Simulation summary

With vdW-DF3-opt2, we obtain for hexagonal chromium(I) hydride a spin moment of Cr of 0.00 μB.
Experiment gives Cr2ZnSe4 (Fd-3m) an ordered moment of 3 μB (for Cr, 4.2 K). With vdW-DF-cx, we obtain for Cr2ZnSe4 [Fd-3m, no. 227] a spin moment of Cr of 2.81 μB.
As measured, CrNaSi2O6 (C2/c) has an ordered moment of 2.3 μB (for Cr). Calculations on kosmochlor (CrNaSi2O6) with rev-vdW-DF2 yield a spin moment of Cr of 2.35 μB.
When CrSb2 (Pnnm) is measured, the ordered moment is 1.9 μB (orthorhombic marcasite, for Cr, neutron diffraction). Calculations on CrSb2 [Pnnm] with r²SCAN yield a spin moment of Cr of 3.09 μB.